Simulation summary

## CaZrPt₂ (P4/mmm)
r2SCAN meta-GGA results
bulk modulus: 102 GPa

## RbY(TeO₃)₂ (Pnma)
r2SCAN meta-GGA results
bulk modulus: 27 GPa

## Au2HgGeTe4 (I-42m)
DFT (PBEsol) results
bulk modulus: 53 GPa

## Au6InSn (I4/mmm)
r2SCAN meta-GGA results
bulk modulus: 112 GPa

## cubic perovskite cesium magnesium chloride
BEEF-vdW results
bulk modulus: 29 GPa

## Cr₄RhIr (F4̄3m)
r2SCAN meta-GGA results
bulk modulus: 288 GPa

## BaAg₃Si₂ (C2/m)
r2SCAN meta-GGA results
bulk modulus: 68 GPa

## MnGeTe₄ (P2/m)
r2SCAN+rVV10 results
bulk modulus: 33 GPa

## Ca₃HfPd₄ (P4/mmm)
r2SCAN meta-GGA results
bulk modulus: 75 GPa

## Ti₃Ga₃Al₂ (Pmmm)
r2SCAN meta-GGA results
bulk modulus: 118 GPa

## ordered PbTe₀.₈Se₀.₂ (I4/mmm)
r2SCAN+rVV10 results
bulk modulus: 46 GPa

## Cu₂In₄SbPTe₄ (C222)
DFT (PBEsol) results
bulk modulus: 51 GPa

## BeZn₃SeTe₃ (Cm)
PET-OMAD-S (machine-learned potential) results
bulk modulus: 54 GPa

## Sc₂Ni₂Ge₃ (Cmcm)
DFT (PBEsol) results
bulk modulus: 128 GPa

## Co₄Ni₃ (I4/mmm)
r2SCAN meta-GGA results
bulk modulus: 216 GPa

## CaGa₂Cl₈ (C2/m)
r2SCAN+rVV10 results
bulk modulus: 11 GPa

## MnPd₂Al₄ (R3̄m)
SevenNet-0 (machine-learned potential) results
bulk modulus: 117 GPa

## CaVO₂ (I4₁/amd)
r2SCAN+U results
bulk modulus: 146 GPa

## chalcopyrite zinc germanium phosphide
PBE, under hydrostatic pressure results
bulk modulus: 74 GPa
expt.: bulk modulus 79 GPa (energy-dispersive x-ray diffraction in a diamond anvil cell)

## ZrSn₃ (Cmcm)
r2SCAN meta-GGA results
bulk modulus: 79 GPa

## CoOsP (Pnma)
r2SCAN meta-GGA results
bulk modulus: 271 GPa

## ScTiHfN (P3̄m1)
HSE06 hybrid DFT results
bulk modulus: 130 GPa

## Nb₄CrMoB₄ (P4/m)
MACE-MPA-0 (machine-learned potential) results
bulk modulus: 298 GPa

## tantalum disilicide (I4/mmm)
r2SCAN meta-GGA results
bulk modulus: 192 GPa
expt.: TaSi2 (P6422): bulk modulus 192.5 GPa (295 K, resonant ultrasound spectroscopy)

## ordered BaTe₀.₈S₀.₂ (Immm)
r2SCAN+rVV10 results
bulk modulus: 34 GPa

## CaYSb (I4/mmm)
r2SCAN+rVV10 results
bulk modulus: 53 GPa

## Sr₃Cu₄Zn₂ (C2/m)
r2SCAN meta-GGA results
bulk modulus: 47 GPa

## Cu₂MgO₄ (Fd3̄m)
r2SCAN+U results
bulk modulus: 171 GPa

## MgZnPtO₄ (Imma)
r2SCAN meta-GGA results
bulk modulus: 162 GPa

## RuB2-type osmium diboride
r2SCAN+rVV10 results
bulk modulus: 329 GPa
expt.: bulk modulus 365 GPa (X-ray diffraction under pressure)

## ZrCu₂P₂ (P3̄m1)
r2SCAN meta-GGA results
bulk modulus: 138 GPa

## Dy2O2(CN2) (P-3m1)
r2SCAN meta-GGA results
bulk modulus: 135 GPa